Computed values

[PBEsol + SOC] CsCl-type CaHg in Pm-3m: plasma energy = 5.6 eV, root mean square Fermi speed = 0.71 ×10⁶ m/s, states of both spins at Fermi level = 0.61 per eV per atom, electron phonon coupling lambda = 0.40, transport electron phonon coupling = 0.49, phonon energy below which half of the transport coupling lies = 5.8 meV
[DFT-r2SCAN] B2 TiRu in Pm-3m: plasma energy = 4.7 eV, root mean square Fermi speed = 0.74 ×10⁶ m/s, states of both spins at Fermi level = 0.23 per eV per atom, electron phonon coupling lambda = 0.13, transport electron phonon coupling = 0.12, phonon energy below which half of the transport coupling lies = 27 meV
[DFT-r2SCAN] tetragonal lanthanum nickel silicide (LaNi2Si2) in No. 139: plasma energy = 4.6 eV, root mean square Fermi speed = 0.48 ×10⁶ m/s, states of both spins at Fermi level = 0.59 per eV per atom, electron phonon coupling lambda = 0.46, transport electron phonon coupling = 0.49, phonon energy below which half of the transport coupling lies = 14 meV
[PBEsol + SOC] hcp rhenium in No. 194: plasma energy = 6.4 eV, root mean square Fermi speed = 0.59 ×10⁶ m/s, states of both spins at Fermi level = 0.65 per eV per atom, electron phonon coupling lambda = 0.52, transport electron phonon coupling = 0.50, phonon energy below which half of the transport coupling lies = 16 meV [lab value: electron–phonon coupling constant 0.46 (by McMillan's formula)]
[DFT-r2SCAN] BaIrAl2 in Cmcm: plasma energy = 3.6 eV, root mean square Fermi speed = 0.56 ×10⁶ m/s, states of both spins at Fermi level = 0.38 per eV per atom, electron phonon coupling lambda = 0.35, transport electron phonon coupling = 0.34, phonon energy below which half of the transport coupling lies = 12 meV
[DFT-r2SCAN] tetragonal lanthanum tantalum nitride (La3Ta2N6) in No. 139: plasma energy (a) = 3.5 eV, plasma energy (c) = 0.30 eV
[DFT-r2SCAN] α-MgPd3 in No. 139: plasma energy = 4.3 eV, root mean square Fermi speed = 0.31 ×10⁶ m/s, coupling weighted logarithmic mean phonon energy = 12 meV, coupling weighted root mean square phonon energy = 14 meV, lambda times mean square phonon energy = 75 meV², phonon energy below which half of lambda lies = 12 meV
[DFT-r2SCAN] tetragonal strontium copper phosphide (Sr2Cu6P5) in No. 139: plasma energy = 3.1 eV, root mean square Fermi speed = 0.55 ×10⁶ m/s, states of both spins at Fermi level = 0.19 per eV per atom, electron phonon coupling lambda = 0.39, transport electron phonon coupling = 0.34, phonon energy below which half of the transport coupling lies = 10 meV
[DFT-r2SCAN] CrB-type HfAl: plasma energy = 4.8 eV, root mean square Fermi speed = 0.57 ×10⁶ m/s, states of both spins at Fermi level = 0.51 per eV per atom, electron phonon coupling lambda = 0.43, transport electron phonon coupling = 0.51, phonon energy below which half of the transport coupling lies = 12 meV
[DFT-r2SCAN] hexagonal intermetallic TbAgSn in No. 186: plasma energy = 1.9 eV, root mean square Fermi speed = 0.51 ×10⁶ m/s, coupling weighted logarithmic mean phonon energy = 11 meV, coupling weighted root mean square phonon energy = 13 meV, lambda times mean square phonon energy = 14 meV², phonon energy below which half of lambda lies = 11 meV
[DFT-r2SCAN] tetragonal hafnium palladium antimonide (Hf2PdSb3) in No. 115: plasma energy = 4.0 eV, root mean square Fermi speed = 0.54 ×10⁶ m/s, states of both spins at Fermi level = 0.45 per eV per atom, electron phonon coupling lambda = 0.59, transport electron phonon coupling = 0.56, phonon energy below which half of the transport coupling lies = 11 meV
[DFT-r2SCAN] D022 hafnium trialuminide: plasma energy = 5.0 eV, root mean square Fermi speed = 0.75 ×10⁶ m/s, states of both spins at Fermi level = 0.29 per eV per atom, electron phonon coupling lambda = 0.21, transport electron phonon coupling = 0.22, phonon energy below which half of the transport coupling lies = 25 meV
[PBEsol + SOC] rhombohedral platinum telluride (PtTe) in No. 166: plasma energy (a) = 6.4 eV, plasma energy (c) = 4.7 eV
[DFT-r2SCAN] trigonal silver titanium sulfide (AgTi3S6) in No. 163: plasma energy = 2.2 eV, root mean square Fermi speed = 0.31 ×10⁶ m/s, states of both spins at Fermi level = 0.38 per eV per atom, electron phonon coupling lambda = 0.32, transport electron phonon coupling = 0.46, phonon energy below which half of the transport coupling lies = 17 meV
[DFT-r2SCAN] NdRhSi2 in Cmcm: plasma energy = 4.9 eV, root mean square Fermi speed = 0.64 ×10⁶ m/s, coupling weighted logarithmic mean phonon energy = 16 meV, coupling weighted root mean square phonon energy = 22 meV, lambda times mean square phonon energy = 330 meV², phonon energy below which half of lambda lies = 14 meV
[DFT-r2SCAN] orthorhombic copper(II) sulfide in No. 63: plasma energy = 3.4 eV, root mean square Fermi speed = 0.52 ×10⁶ m/s, coupling weighted logarithmic mean phonon energy = 8.7 meV, coupling weighted root mean square phonon energy = 18 meV, lambda times mean square phonon energy = 120 meV², phonon energy below which half of lambda lies = 6.6 meV [lab value: CuS (P63/mmc): plasma energy 4.02 eV (nanostructure, Drude fit)]
[DFT-r2SCAN] orthorhombic intermetallic Y3Sc2Cu3 in No. 71: plasma energy = 3.4 eV, root mean square Fermi speed = 0.34 ×10⁶ m/s, states of both spins at Fermi level = 0.85 per eV per atom, electron phonon coupling lambda = 0.51, transport electron phonon coupling = 0.54, phonon energy below which half of the transport coupling lies = 13 meV
[DFT-r2SCAN] BaSrGa2Si2 in P-3m1: plasma energy = 3.6 eV, root mean square Fermi speed = 0.58 ×10⁶ m/s, coupling weighted logarithmic mean phonon energy = 5.9 meV, coupling weighted root mean square phonon energy = 10 meV, lambda times mean square phonon energy = 160 meV², phonon energy below which half of lambda lies = 4.8 meV
[DFT-r2SCAN] YRh3Si2 in Imma: plasma energy = 2.7 eV, root mean square Fermi speed = 0.54 ×10⁶ m/s, coupling weighted logarithmic mean phonon energy = 15 meV, coupling weighted root mean square phonon energy = 23 meV, lambda times mean square phonon energy = 85 meV², phonon energy below which half of lambda lies = 15 meV
[PBEsol + SOC] tetragonal intermetallic HfAg in No. 129: plasma energy = 4.5 eV, root mean square Fermi speed = 0.52 ×10⁶ m/s, coupling weighted logarithmic mean phonon energy = 12 meV, coupling weighted root mean square phonon energy = 14 meV, lambda times mean square phonon energy = 47 meV², phonon energy below which half of lambda lies = 12 meV
[DFT-r2SCAN] trigonal yttrium magnesium aluminum germanide (YMgAlGe2) in No. 156: plasma energy = 1.7 eV, root mean square Fermi speed = 0.39 ×10⁶ m/s, coupling weighted logarithmic mean phonon energy = 19 meV, coupling weighted root mean square phonon energy = 23 meV, lambda times mean square phonon energy = 100 meV², phonon energy below which half of lambda lies = 19 meV
[DFT-r2SCAN] hexagonal intermetallic TmAgSn in No. 186: plasma energy = 2.1 eV, root mean square Fermi speed = 0.56 ×10⁶ m/s, coupling weighted logarithmic mean phonon energy = 11 meV, coupling weighted root mean square phonon energy = 13 meV, lambda times mean square phonon energy = 15 meV², phonon energy below which half of lambda lies = 11 meV
[DFT-r2SCAN] titanium aluminum carbide 312 MAX phase: plasma energy = 3.3 eV, root mean square Fermi speed = 0.42 ×10⁶ m/s, coupling weighted logarithmic mean phonon energy = 37 meV, coupling weighted root mean square phonon energy = 46 meV, lambda times mean square phonon energy = 410 meV², phonon energy below which half of lambda lies = 35 meV
[DFT-r2SCAN] Zr5Ir3 in P63/mcm: plasma energy (a) = 2.0 eV, plasma energy (c) = 3.8 eV